First-principles data

Task: estimate the r2SCAN+D3(BJ)-ATM+SOC result for CaCu2GeTe4 (I-42m, no. 121) (-2.4% biaxial strain in the (100) plane).
Answer: theoretical smallest direct gap 0.966 eV

Q: What does r2SCAN give for Pd5Te (C2/m)?
A: The intermediate-to-maximum principal plasma frequency ratio is 0.94, the solar-weighted absorptance of a planar surface is 38 %, the luminous transmittance in daylight (10 nm film) is 27 %, the −ε_1/ε_2 at 633 nm is 0.35, the reflectivity at 633 nm is 61 % and the reflectance difference between polarizations at 633 nm is 0 points.

Q: What does mBEEF give for Ba2MgO3 (Immm, no. 71)?
A: The formation energy from the elements is -2.56 eV atom⁻¹.

Task: estimate the r2SCAN result for Cu6La6O17 (P312, no. 149).
Answer: bare plasma frequency ω_pl 1.88 eV, rms band velocity at the Fermi level 3.64 ×10⁵ m/s, λ × ρ_0 50.2 ×10⁻¹⁶ Ω m², lowest free-carrier plasma energy 0.28 eV, maximum Drude plasma frequency 2.30 eV and product of resistivity and electron mean free path along the most favourable axis 33.7 ×10⁻¹⁶ Ω m²

Q: What does PBEsol+DMFT give for a (100) slab of NiTi2Zn5 (I4/mmm, no. 139) (5.7 Å film)?
A: The max. long-lived d moment (PM state) is 0.639 Bohr magnetons, the largest instantaneous d-shell magnetic moment is 1.865 Bohr magnetons and the m*/m_band is 1.421.

Task: estimate the HSE06 result for SiTa2 (P-3m1, no. 164) (-2% biaxial strain in the (10-10) plane).
Answer: density of states N(E) averaged over approximately E_F ± 0.2 eV 0.277 states/eV per atom, Fermi velocity averaged over the Fermi surface 5.642 10⁵ m/s, energy difference ΔE with respect to the unstrained lattice 5.225 meV per atom and direction-averaged in-plane stress σ_ip (positive for tension) -2.932 GPa

Task: estimate the HSE06 result for V(O) in hexagonal O3TiZn.
Answer: (0/2+) defect level above the top of the valence band 3.48 eV, (0/2+) defect level below the bottom of the conduction band 1.40 eV, (−/0) defect level above the top of the valence band 4.02 eV and (−/0) defect level below the bottom of the conduction band 0.86 eV

Q: What does r2SCAN give for Ca2Mg3In2 (C2/m)?
A: The bare plasma frequency ω_pl is 4.13 eV, the rms band velocity at the Fermi level is 6.73 ×10⁵ m/s, the λ × ρ_0 is 20.8 ×10⁻¹⁶ Ω m², the lowest free-carrier plasma energy is 2.61 eV, the maximum Drude plasma frequency is 5.00 eV and the product of resistivity and electron mean free path along the most favourable axis is 16.5 ×10⁻¹⁶ Ω m².

Task: estimate the r2SCAN result for Sr2Ir3AgGe4 (P-4m2).
Answer: average volume of strontium atoms by Bader partitioning 17.4 Å3, average volume of iridium atoms by Bader partitioning 24.4 Å3, average volume of silver atoms by Bader partitioning 19.1 Å3 and average volume of germanium atoms by Bader partitioning 16.8 Å3

Task: estimate the r2SCAN+rVV10 result for AlInSrTe4 (P4/nbm, no. 125).
Answer: mean atomic volume 34.8 Å³ per atom

Task: estimate the MN15-L result for tetragonal IrTi (+1.6% uniaxial strain along [110]).
Answer: density of states N(E) averaged over approximately E_F ± 0.2 eV 0.921 states/eV per atom and Fermi velocity averaged over the Fermi surface 4.387 10⁵ m/s

Q: What does PET-MAD-S 1.6 (machine-learned potential) give for Y6Hg2AlIn3 (I4mm)?
A: The wavenumber of the lowest-lying optical phonon at the Brillouin zone centre (negative if imaginary) is 45.43 cm^-1.

Q: What does r2SCAN give for K2ZnCr4O14·2H2O (P-1, no. 2)?
A: The highest polar LO phonon frequency is 3554 cm^-1.

Task: estimate the PBEsol result for YPd5Te (P4/mmm) (remark: doubtful: the average over energy may be far from the value at the Fermi level itself, and can even change the other way).
Answer: density of states N(E) averaged over approximately E_F ± 0.2 eV 0.396 states/eV per atom

Q: What does r2SCAN give for Nb5Zn (P4/mmm, no. 123)?
A: The interband part of Im ε(ω) at a photon energy of 0.5 eV is 94, the interband part of Im ε(ω) at a photon energy of 0.75 eV is 69, the interband part of Im ε(ω) at a photon energy of 1 eV is 51, the interband part of Im ε(ω) at a photon energy of 1.25 eV is 43, the interband part of Im ε(ω) at a photon energy of 1.5 eV is 38 and the interband part of Im ε(ω) at a photon energy of 2 eV is 25.

Experimentally, unstrained Ir (Fm-3m) has a band gap of 0 eV (a metal, no gap).
Task: estimate the HSE06 result for fcc Ir (Fm-3m) (-1.6% biaxial strain in the (111) plane).
Answer: theoretical band gap 0.00 eV

Task: estimate the r2SCAN shifted to the HSE06 gap result for BaCaSn (P63mc).
Answer: long-wavelength refractive index 4.04, high-frequency dielectric constant ε_∞ 16.3, RI at 589 nm 3.73, zero-frequency electronic birefringence Δn(0) 0.073, birefringence value (Δn) at λ = 589 nm 0.973 and direct absorption onset at α = 1 μm⁻¹ 0.75 eV

Q: What does r2SCAN give for V2Pd8Zn (C2/m)?
A: The Zn quadrupolar coupling magnitude is 5.54 MHz and the highest nuclear quadrupole resonance frequency of zinc is 1.66 MHz.

Task: estimate the r2SCAN+rVV10 result for TcBr4 (Pbca).
Answer: K/G 1.50, longitudinal wave velocity 2.50 km/s, shear wave velocity 1.48 km/s, average elastic wave velocity v_m 1.64 km/s, T_Debye 159 K and theoretical minimum κ_L 0.32 W/(m K)

Task: estimate the r2SCAN+SOC result for K2CdGeCl6 (R3).
Answer: electron band mass 0.42 m_0

Task: estimate the r2SCAN result for FePt6Ag (P4/mmm).
Answer: elastic tensor component C11 301 GPa, elastic tensor component C12 199 GPa, elastic tensor component C13 197 GPa, elastic tensor component C33 303 GPa, elastic tensor component C44 89.5 GPa and elastic tensor component C66 91.0 GPa

Task: estimate the r2SCAN+rVV10 result for a-N-Si-O (42 at.% Si and 5 at.% O, balance N, density 2.909 g/cm³) (remark: a learned potential made the glass).
Answer: site-averaged N Born charge -2.43 e, site-averaged O Born charge -2.02 e and site-averaged Si Born charge 3.29 e

Q: What does HSE06 give for Na2Se4SnU (P2/m, no. 10)?
A: The theoretical band gap is 1.48 eV.

Task: estimate the HSE06 result for Fe migration by the vacancy mechanism in BN (F-43m) (zinc-blende, on B's site, paired with a vacancy of B, charge -3, unpaired electrons: 1).
Answer: migration barrier for 3D percolation 4.52 eV and energy of the highest-lying transition state in which the impurity atom moves 1.78 eV